Computed values

amorphous Al2O3 with a HfPd overlayer by DFT (r2SCAN) (remark: a learned potential made the glass; this method failed a lab check: effective work function on HfO₂) => WF_eff 3.809 eV
Cu2HfSe3 (C2/m, no. 12), Al_Hf defect, Δμ at the growth limit of lowest defect ΔHf by r2SCAN with HSE06 band edges (remark: further charges may be stable) => formation energy ΔEf with the Fermi level at the center of the bandgap 0.77 eV
La3Ag3Ga8 (Immm, no. 71) by DFT (r2SCAN) => PDOS(EF) of lanthanum 5d orbitals per eV per atom of La 0.34, PDOS(EF) of lanthanum 4f orbitals per eV per atom of La 0.068, PDOS(EF) of silver 4d orbitals per eV per atom of Ag 0.052, PDOS(EF) of gallium 4s orbitals per eV per atom of Ga 0.039, PDOS(EF) of gallium 4p orbitals per eV per atom of Ga 0.15
Cd5S3Te2 (I-4m2, no. 119), uniaxial strain ∥ [001]: -1.5% by LAK => calculated electronic band gap 1.18 eV [experiment: CdS0.6Te0.4 (alloy): optical gap 1.54 eV (film, direct allowed transition, Tauc plot)]
Ra2HgF6 (Immm, no. 71) by DFT (r2SCAN) => electron effective mass along a 0.61 m_0, electron effective mass me* along the b direction 0.72 m_0, effective mass of electrons along the crystallographic c axis 0.77 m_0
TiAg4 (I4/m, no. 87) by DFT (r2SCAN) => modulus of rigidity (G) 42.9 GPa, tensile modulus 114 GPa, ν 0.33, D_calc 9.36 g/cc, inverse volume compressibility 111 GPa, universal anisotropy index A^U 1.2
(001) Cu2GaO4 surface (I41/amd, no. 141) by DFT (r2SCAN) => workfunction 6.29 eV
AgCrTeO6 (Cc) by DFT (r2SCAN) => specific isochoric heat capacity cv at T = 298 K 0.433 J/(g K)
cubic double perovskite Sr2CrTaO6 by r2SCAN+U => ⟨q_Bader⟩(Sr) 1.64 e, ⟨q_Bader⟩(Cr) 1.91 e, ⟨q_Bader⟩(Ta) 2.96 e, ⟨q_Bader⟩(O) -1.36 e
KNaTiO3 (C2/c, no. 15), electrons by r2SCAN + spin-orbit coupling (remark: The electrons are so heavy that they may hop rather than move in bands, which the calculation assumes) => Seebeck coefficient α for a doping density of 1e+18/cm³ at 600 K -786 uV/K, Seebeck coefficient α for a doping density of 1e+19/cm³ at 600 K -587 uV/K, Seebeck coefficient α for a doping density of 1e+20/cm³ at 600 K -389 uV/K, Seebeck coefficient α for a doping density of 1e+21/cm³ at 600 K -194 uV/K
(101) SrMnAsF surface (P4/nmm, no. 129), outermost layer Sr, subsurface MnF by DFT (r2SCAN) => mean in-plane tensile surface stress -0.1 N/m
Tl3Co2Br8 (P-1, no. 2) by r2SCAN+U+rVV10 => modulus of the Co atomic spin moment with SO coupling 2.53 Bohr magnetons, total spin mag. moment incl. SO coupling 5.07 μB per formula unit
ScAlGe (Cmcm) by DFT (r2SCAN) => middle principal plasma frequency normalised by the highest 0.86, flat-surface absorptance averaged over the solar spectrum 45 %, daylight transmittance at a film thickness of 10 nm 20 %, negative of the ratio of the real to the imaginary part of the permittivity at 633 nm 0.00, optical reflectivity at a wavelength of 633 nm 54 %, reflectance contrast between polarisations at 633 nm 8 points
Hf3TiS8, sheet by TM => ionisation energy 6.34 eV
Ca6N3I2Br (P-3m1, no. 164) by DFT (r2SCAN) => Eg (r2SCAN, no SOC) 2.74 eV
CdZnSb2 (Pca21, no. 29), temperature: 600, bands: hse06, carriers: electrons, doping: 19 by AMSET without the carriers' screening of phonons (r2SCAN's bands fitted to HSE06's, with spin-orbit coupling) => n-type Seebeck coefficient S (10¹⁹ cm⁻³, 600 K, AMSET) -318 uV/K, n-type PF_max at 600 K calculated with AMSET 49.6 μW/(cm K²), peak n-type thermoelectric power factor S²σ at 600 K along the most favorable axis, from AMSET 60.6 μW/(cm K²), thermoelectric power factor (PF) anisotropy ratio, best/worst axis, with electron doping optimised for the best axis (AMSET, T = 600 K) 1.5, peak n-type ZT at 600 K with an assumed lattice thermal conductivity 1.53
Ni3PdSe6 (R3) by DFT (r2SCAN) => enthalpy of formation -0.30 eV/atom
Ni37Os2O40 (P-1, no. 2) by r2SCAN+U => magnetic moment per atom 0.05 Bohr magnetons per atom
EuH2P2O7 (C2/c, no. 15) by DFT (r2SCAN) => magnetic polarization J 0.52 T
C11H8Cl2N2OS (P-1, no. 2) by r2SCAN+rVV10 => shortest C–Cl distance 1.73 Å
NaBa2SrCaB3N6 (C2/m, no. 12), site: Sr by an estimate of Ce³⁺'s light (PBEsol ΔSCF and a learned potential's force constants) => predicted Stokes shift ΔS of the Ce³⁺ activator 0.29 eV, estimated FWHM of each of the two Ce³⁺ emission bands at 300 K 223 meV
Sc4InC2Pb (P-6m2, no. 187) by r2SCAN-L => mean atomic volume 18.6 Å3/atom
Ni13Rh2 (P-1, no. 2) by DFT (r2SCAN) => Vzz(Rh) 0.90 ×10²¹ V/m², asymmetry parameter of the electric field gradient at Rh 0.79
TaNbN2 (P-3m1, no. 164), (11-20)-plane biaxial strain: +1.5%, cell clamped out of plane by MS-B86bl => DOS within ~0.2 eV of EF 0.249 states/eV per atom, ΔE vs. the undeformed cell 10.96 meV per atom, mean biaxial stress (tension positive) 11.19 GPa